Calculated properties

r²SCAN+rVV10 gives a-Si0.52Ba0.3B0.18O1.61 (remark: a learned potential made the glass) an average bond length of 2.140 angstrom and a ΔE_f of -3.034 eV atom⁻¹.
r²SCAN+SOC predicts that the (10-10) Zr3Rh2AuAl3 surface [P-62m] (6.3 Å film) (remark: doubtful: it includes the strain energy of another functional's geometry) has a surface energy of 2.12 J m-2.
r²SCAN predicts that S in place of Si at the interface of Ti5Si3(10-11) on Si(001) (0.56×10¹⁴ per cm²) (remark: another sort of site lies lower; an idealized interface; this method failed its lab check) has a change in n-type Schottky barrier height (doped − undoped) of -0.01 eV.
r²SCAN+rVV10 predicts that LaGeO2(PO4) [P-1] (no spin) has a heat of formation of -2.77 eV atom⁻¹.
r²SCAN predicts that La2NiSnN [P21/m] has a heat of formation of -0.98 eV atom⁻¹.
r²SCAN predicts that GdZnTl [P63/mmc] (remark: the magnetic order is undecided) has a largest site-resolved magnetic moment of 7.26 Bohr magnetons, a magnetisation μ_0M of 1.25 T, a magnitude of the spin polarization at the Fermi level of 9 % and a lowest energy among non-FM spin configurations, referenced to FM of 4 meV per magnetic atom.
HSE predicts that RuCu8Al3 [P3m1] has an average DOS within approximately ±0.4 eV of the Fermi level of 0.271 states/eV per atom.
r²SCAN+rVV10 gives MoSbF6 [R-3] a heat of formation of -2.45 eV atom⁻¹.
r²SCAN predicts that the (111) LaGaOS2 surface [Pbcm] (GaS2-terminated, with O beneath, from the bulk band edges) has a surface IP of 5.93 eV.
r²SCAN predicts that Na3GaAs2 [Ibam] has a bulk modulus of 23 GPa.
r²SCAN gives LuCu6O8Br [Fm-3m] a ħω_p (intraband, unscreened) of 1.28 eV, a lowest plasmon excitation energy of 12.71 eV, a solar absorptance of an opaque sample of 72 %, a daylight transmission at 10 nm thickness of 56 % and an average interband dielectric loss factor ε″ over the 800–2500 nm band of 7.6.
HSE predicts that F_O in a-O-Ge (33.3 at.% Ge, balance O) (mean over sites) (remark: this method missed its lab check; a learned potential made the glass; often inside a band) has a vertical charge transition level above the VBM, charge 0 to -1 of 5.44 eV and a vertical charge transition level below the CBM, charge 0 to -1 of -0.20 eV.
r²SCAN predicts that Co2Pt [Cm] has a Co–Co nearest-neighbor distance of 2.52 angstrom and a minimum Co–Pt interatomic distance of 2.54 angstrom.
r²SCAN+rVV10 gives In3Se4 [R-3m] (wavelength: 633, thickness: 10) a color coordinate b* of -8, a C*_ab of 8, a solar absorptance of a flat surface of 62 %, a visible light transmittance of a film 10 nm thick of 60 %, a hyperbolic bandwidth of 0.81 eV and a ΔR between polarizations at 633 nm of 5 points.
r²SCAN gives praseodymium metaphosphate [C2221] a V/N of 13.7 Å^3/atom. Experiment gives it a volume of 13.49 Å³/atom (diffraction).
HSE gives Rb2KRuF6 [C2/m] a theoretical band gap of 2.67 eV.
r²SCAN+rVV10 predicts that LaAlGe [I41md] has a heat of formation of -0.81 eV atom⁻¹.
r²SCAN predicts that ScRhGe [Pnma] has a shear modulus of elasticity of 66.5 GPa, a Young's modulus of elasticity of 173 GPa, a Poisson ratio (ν) of 0.30, a D_calc of 7.34 g/cm3, a bulk modulus −V(∂P/∂V) of 145 GPa and a universal elastic anisotropy (A_U) of 0.23.
r²SCAN+rVV10 predicts that SrTe2F10 [C2/c] has a bulk/shear modulus ratio of 2.43, a speed of longitudinal sound waves of 3.46 km/s, a transverse sound velocity of 1.78 km/s, an average elastic wave velocity v_m of 2.00 km/s, a Debye temperature θ_D of 248 K and a κ_min of 0.68 W/mK.
r²SCAN gives the (10-14) surface of Sn4P3 [R-3m] (ending in Sn over P) a mean in-plane tensile surface stress of 0.1 N/m.
GGA-PBEsol gives Cu2CaGeS4 [I-42m] a wavenumber of the lowest-lying optical phonon at the Brillouin zone centre (negative if imaginary) of 54.96 cm⁻¹.
HSE predicts that the (110) InAl3Sb4 surface [P-43m] (Al2Sb2-terminated, with InAlSb2 beneath, from the bulk band edges) has a surface IP of 5.17 eV.
r²SCAN gives Sc2Co [I4/mmm] a shear modulus of elasticity of 48.6 GPa, a Young's modulus of elasticity of 120 GPa, a Poisson ratio (ν) of 0.24, a D_calc of 4.31 g/cm3, a bulk modulus −V(∂P/∂V) of 75.4 GPa and a universal elastic anisotropy (A_U) of 0.16.
r²SCAN+U gives Mg3Ni5O8 [R-3m] a bulk/shear modulus ratio of 1.64, a speed of longitudinal sound waves of 7.91 km/s, a transverse sound velocity of 4.59 km/s, an average elastic wave velocity v_m of 5.09 km/s, a Debye temperature θ_D of 722 K and a κ_min of 2.2 W/mK.